rhombohedral Na2HfSO6 [R-3, no. 148]
functional: HISS+SOC
bulk modulus: 196 GPa

TaCo3Zn2 [P4/mmm]
functional: PET-OMat-S (machine-learned potential)
bulk modulus: 165 GPa

rhombohedral HfSn2S6 [R-3, no. 148]
functional: PET-OMat-S+D3(BJ) (machine-learned potential)
bulk modulus: 41 GPa

1T-TiSe2 [P-3m1]
functional: PBE+D3, Reuss's bound, as under hydrostatic pressure
bulk modulus: 41 GPa

V3WAl2C2 [P3m1]
functional: r2SCAN meta-GGA
bulk modulus: 196 GPa

hexagonal Hf2NiP2 [P63/mmc, no. 194]
functional: r2SCAN meta-GGA
bulk modulus: 178 GPa

Pb3Se4 [C2/m]
functional: PET-OMAD-S (machine-learned potential)
bulk modulus: 29 GPa

Ba5Te4Se [Immm]
functional: r²SCAN+rVV10
bulk modulus: 34 GPa

orthorhombic KPO2F2 [Pnma, no. 62]
functional: r2SCAN meta-GGA
bulk modulus: 20 GPa

ZnAs2 [I4122]
functional: GGA-PBEsol
bulk modulus: 55 GPa
measured: ZnAs2 (P21/c): bulk modulus 56 GPa

monoclinic Ba2SrAl2P4 [C2/m, no. 12]
functional: r²SCAN+rVV10
bulk modulus: 47 GPa

tetragonal RuGe2 [I4/mcm, no. 140]
functional: HSE06 hybrid DFT
bulk modulus: 180 GPa

Zn4S2SeTe [R3m]
functional: Stillinger-Weber (force field)
bulk modulus: 98 GPa

Ba7I2F12 [I4/mmm]
functional: r2SCAN meta-GGA
bulk modulus: 30 GPa

monoclinic Pd8GaGe2 [C2/m, no. 12]
functional: r2SCAN meta-GGA
bulk modulus: 160 GPa

CaZr2Pt2 [I4/mmm]
functional: r2SCAN meta-GGA
bulk modulus: 114 GPa

WC-type NbN [P-6m2, no. 187], at p = 5 GPa
functional: GGA-PBEsol
bulk modulus: 360 GPa
measured: NbN (hexagonal epsilon, P63/mmc) at ambient pressure: bulk modulus 373 GPa (ceramic, 300 K, ultrasonic measurements)

Pt3Pb3Bi4 [P4/m]
functional: r2SCAN meta-GGA
bulk modulus: 71 GPa

rhombohedral BaRhInSn [R3m, no. 160]
functional: r2SCAN meta-GGA
bulk modulus: 56 GPa

Lu2In2GaN5 [R-3m]
functional: MACE-MPA-0 (machine-learned potential)
bulk modulus: 165 GPa

tetragonal Ta3Ti3N4 [P4mm, no. 99]
functional: PET-OMat-S (machine-learned potential)
bulk modulus: 238 GPa

tetragonal TaRh3Ga2 [P4/mmm, no. 123]
functional: r2SCAN meta-GGA
bulk modulus: 233 GPa

tetragonal Nb4CoNi [I422, no. 97]
functional: r2SCAN meta-GGA
bulk modulus: 207 GPa

tetragonal Mg8Ir2MnCu [P422, no. 89]
functional: GGA-PBEsol
remark: not the ground state
bulk modulus: 70 GPa